a Pourbaix diagram (r2SCAN+U, with tabulated energies of ions and oxides) gives MnBiAsO6 [P312] a maximum percentage of non-O, non-H atoms lost to dissolution or gas evolution at pH 0 from 1.23 to 1.8 V of 67 %, a V(O-containing solid products)/V(parent) at maximum ΔG_pbx over 1.23 to 1.8 V, pH 0 of 0.4 and a highest energy above the Pourbaix hull at pH 0 for potentials from 1.23 to 1.8 V of 0.07 eV per atom. a Pourbaix diagram (r2SCAN+U, with tabulated energies of ions and oxides) gives SnMnO4 [P-42_1m] a maximum percentage of non-O, non-H atoms lost to dissolution or gas evolution at pH 0 from 1.23 to 1.8 V of 50 %, a V(O-containing solid products)/V(parent) at maximum ΔG_pbx over 1.23 to 1.8 V, pH 0 of 0.6 and a highest energy above the Pourbaix hull at pH 0 for potentials from 1.23 to 1.8 V of 0.16 eV per atom.